First-principles data

compound; space group; system; method; remark; result; lab value
galena (PbS); Fm-3m; at 3 GPa; GGA-PBEsol; -; volume 24.5 Å³ per atom; PbS (Fm-3m) at ambient pressure: volume 25.91 Å³/atom (150 K, diffraction)
VReCl6; P312; -; HSE; -; "calculated least direct gap 2.09 eV; density 3.35 g/cm³"; -
alpha-Sn; Fd-3m; at 1 GPa; GGA-PBEsol; -; calculated band gap 0.00 eV; Sn (α, Fd-3m) at ambient pressure: band gap 0.0 eV (0 K)
Ca2PbSnSe4; No. 65; -; r2SCAN+rVV10; -; "density 5.55 g/cm³; energy above competing phases 21 meV/atom; cohesive energy 4.16 eV/atom"; -
SrEu(CO3)2; No. 156; -; r2SCAN+rVV10; the magnetic order is undecided; "largest atomic moment 6.78 μB; magnetisation 0.65 T; lead of parallel spins over the best other order 0.0 meV per magnetic atom"; -
cristobalite-type BPO4; I-4; -1.5% biaxial strain in the (100) plane; HSE06@PBE; -; calculated smallest direct gap 9.818 eV; -
Nb3B2; No. 127; (100) surface plane, 9.3 Å thick; r2SCAN+rVV10; -; work function 3.99 eV; Nb3B2 (P4/mbm): work function 3.37 eV (298 K)
CuTh2AsN2; No. 194; temperature: 300; r²SCAN; -; "lattice thermal conductivity in its best direction at 300 K by the Boltzmann equation in r2SCAN 4.30 W/(m K); lattice thermal conductivity in r2SCAN at 300 K in the worst direction 1.82 W/(m K); ratio of the lattice thermal conductivity in r2SCAN at 300 K in the best direction to that in the worst 2.4; mean lattice thermal conductivity with one isotope of each element at 300 K by the Boltzmann equation in r2SCAN 3.48 W/(m K); mean width of the phonons, as a share of their frequency, in r2SCAN at 300 K 3.9 %; share of the lattice thermal conductivity that is tunnelling between modes at 300 K by the Boltzmann equation in r2SCAN 4 %"; -
GeSiO4; P21/c; (001) surface, 7.0 Å film; HSE06@PBE; -; calculated band gap 4.83 eV; -
CdCo2O4 (cadmium cobaltite); No. 227; -; r2SCAN+U; -; formation energy -1.25 eV per atom; -
KBiTi2O6; No. 146; -; HSE06, of the electrons alone, at long wavelengths; -; "birefringence 0.290; refractive index 2.002"; -
Sr2ZnN2; No. 139; biaxially strained by +2.25% in the (001) plane; GGA-PBEsol; -; "lattice constant a 3.913 Å; lattice constant c 12.60 Å; density 4.624 g/cm³; mean distance to the nearest neighbour 2.086 Å; shortest distance from Sr to its first shell of neighbours 2.482 Å; longest distance from Sr to its first shell of neighbours 2.772 Å"; unstrained Sr2ZnN2 (I4/mmm): a = 3.857, c = 12.935 Å (diffraction)
ZrBrCl; P-6m2; -; r2SCAN+rVV10; -; magnetic moment 0.00 μB per atom; -
NaLi2N; No. 166; -; a learned potential, on a structure that the potential relaxed and DFT didn't; -; "volume by a learned potential, on a structure that it relaxed and DFT didn't 11.72 Å³ per atom; formation energy by a learned potential, on a structure that it relaxed and DFT didn't -0.164 eV per atom; energy above rivals by a learned potential, on a structure that it relaxed and DFT didn't 138 meV per atom"; NaLi2N (Cmmm): volume 13.53 Å³/atom (diffraction)
SrAuPb; No. 216; -; r²SCAN; -; volume 30.6 Å³ per atom; -
AgTcF7; No. 2; -; r2SCAN+rVV10; -; formation energy -1.98 eV per atom; -